{"compound": "ordered Mg0.75Zn0.25S", "space_group": "No. 31", "method": "r2SCAN", "mass density [g/cm3]": 2.53, "decomposition energy (negative if stable) [meV/atom]": 26, "cohesive energy Ec [eV atom⁻¹]": 3.78}
{"compound": "La5Sn3O", "space_group": "I4/mcm", "system": "119Sn Mössbauer spectrum", "method": "r2SCAN", "mean IS (vs. CaSnO3 or SnO2) [mm/s]": 1.88}
{"compound": "PdMgCaGe2", "space_group": "No. 119", "method": "r2SCAN", "mean Bader basin volume V_Bader of Ca [Å^3]": 14.2, "mean Bader basin volume V_Bader of Mg [Å^3]": 6.0, "mean Bader basin volume V_Bader of Pd [Å^3]": 24.7, "mean Bader basin volume V_Bader of Ge [Å^3]": 26.4}
{"compound": "Sc2SrSe4", "space_group": "No. 62", "system": "(001) slab, terminated by Se over Sr", "method": "r2SCAN+rVV10", "surface energy per unit area [J/m2]": 0.8}
{"compound": "Zn2HgSe3", "space_group": "No. 9", "system": "Se_Hg defect, optimal growth conditions for forming the defect", "method": "r2SCAN+rVV10 with HSE06 band edges", "remark": "further charges may be stable", "formation energy (EF = Eg/2) [eV]": 1.63}
{"compound": "ordered Hg0.5Cd0.5Te", "space_group": "No. 160", "system": "CB electrons", "method": "HSE06 with spin–orbit coupling", "thermopower at 900 K for a doping level of 1e+18 cm⁻³ [μV/K]": -170, "thermopower at 900 K for a doping level of 1e+19 cm⁻³ [μV/K]": -115}
{"compound": "CoMg14CaO16", "space_group": "No. 47", "method": "r2SCAN+U", "electric field gradient (EFG) Vzz at calcium nuclei [×10²¹ V/m²]": -4.09, "asymmetry parameter of the electric field gradient at Ca": 0.02, "magnitude of the Ca quadrupole coupling constant [MHz]": 4.04, "highest Ca NQR frequency [MHz]": 0.865, "electric field gradient (EFG) Vzz at cobalt nuclei [×10²¹ V/m²]": 10.3, "asymmetry parameter of the electric field gradient at Co": 0.57}
{"compound": "C16H20N4O4", "space_group": "No. 2", "method": "r2SCAN+rVV10 shifted to the HSE06 gap", "zero-frequency electronic refractive index": 1.71, "high-frequency dielectric constant ε∞": 2.91, "index of refraction n for 589 nm light": 1.74, "birefringence Δn at long wavelengths": 0.230, "birefringence at 589 nm": 0.264, "Abbe no.": 26}
{"compound": "Hf2NiSi2", "space_group": "C2/m", "method": "PET-OMat-S (machine-learned potential)", "volume [Å³/atom]": 16}
{"compound": "C20H19ClN2O", "space_group": "No. 1", "method": "r2SCAN+rVV10", "energy offset between the first and second valence bands [eV]": 0.04}
{"compound": "Cs2SnN6H12", "space_group": "No. 147", "method": "r2SCAN+rVV10", "electric field gradient (EFG) Vzz at nitrogen nuclei [×10²¹ V/m²]": -6.65, "asymmetry parameter of the electric field gradient at N": 0.64, "magnitude of the N quadrupole coupling constant [MHz]": 3.29, "highest N NQR frequency [MHz]": 2.99}
{"compound": "Mg2V2O7 (magnesium pyrovanadate)", "space_group": "No. 12", "method": "SCAN+rVV10", "volume [Å³/atom]": 12, "lab value": "Mg2V2O7 (P-1): volume = 12.13 Å³/atom (diffraction)"}
{"compound": "C24H32CuN4O6", "space_group": "No. 2", "method": "r2SCAN+rVV10", "electric field gradient (EFG) Vzz at copper nuclei [×10²¹ V/m²]": -6.92, "asymmetry parameter of the electric field gradient at Cu": 0.52, "magnitude of the Cu quadrupole coupling constant [MHz]": 36.8, "highest Cu NQR frequency [MHz]": 19.2}
{"compound": "WScMg2O6", "space_group": "No. 146", "method": "PET-OMAD-S (machine-learned potential)", "compression modulus [GPa]": 165}
{"compound": "ruarsite (RuAsS)", "method": "r2SCAN", "max. phonon frequency [cm-1]": 447, "average phonon frequency [cm-1]": 260, "ΘD from the first moment of the phonon DOS [K]": 498, "largest gap in the vibrational density of states (VDOS) [cm-1]": 27, "vibrational energy at 0 K [meV/atom]": 48.3, "gravimetric heat capacity at constant volume (298 K) [J g⁻¹ K⁻¹]": 0.313}
{"compound": "PtCuAl6", "space_group": "P4/mmm", "method": "MACE-MPA-0 (machine-learned potential)", "lowest q = 0 optical phonon frequency ν_opt (minus sign if imaginary) [cm-1]": 54.39}